First-principles data

Within r2SCAN, Sr2YbTl2H2 (I4/mmm) is found to have a density of 7.38 g/cm³, an energy above competing phases of 14 meV/atom, a cohesive energy of 2.65 eV/atom and a states at Fermi level of 0.38 per eV per atom.

Within MS2, LiScS2 (R-3m) (at 8 GPa) is found to have a hole mass (harmonic mean over directions) of 0.740 m_e.

triclinic La2CuTiO6 (P-1, #2) was studied in r2SCAN, where its largest atomic moment equals 0.67 μB, its magnetisation equals 0.00 T and its lead of parallel spins over the best other order equals -10 meV per magnetic atom.

c-boron arsenide (at p = 6 GPa) was studied in PBEsol, where its shear modulus (Hill average) equals 135.3 GPa, its Young's modulus (Hill average) equals 318.8 GPa, its elastic constant C11 equals 305.7 GPa, its elastic constant C12 equals 94.75 GPa and its elastic constant C44 equals 159.8 GPa. Experimentally, BAs (F-43m) at ambient pressure has a C11 of 291 GPa (single crystal, 295 K, picosecond interferometry). Experimentally, BAs (cubic, F-43m) at ambient pressure has a Young's modulus of 388 GPa (single crystal), a C12 of 79.5 GPa (single crystal, 298 K) and a C44 of 149 GPa (single crystal, 298 K). Experimentally, BAs (zincblende, F-43m) at ambient pressure has a shear modulus of 128 GPa (single crystal, averaged).